{"formula": "Mo2OCl8", "sg": "C2/m", "observed": "Mo2OCl8 (P2/c): volume 24.98 Å³/atom (diffraction)", "xc": "r2SCAN+U+rVV10", "average volume per atom [Å³/atom]": 26}
{"formula": "RbSr4(BO3)3", "sg": "Ama2", "xc": "r²SCAN", "average volume per atom [Å³/atom]": 14}
{"formula": "Ca2MnO3", "sg": "Immm", "xc": "r2SCAN+rVV10", "average volume per atom [Å³/atom]": 13}
{"formula": "Ba3Th20P24", "sg": "P-3m1", "xc": "r²SCAN", "average volume per atom [Å³/atom]": 27}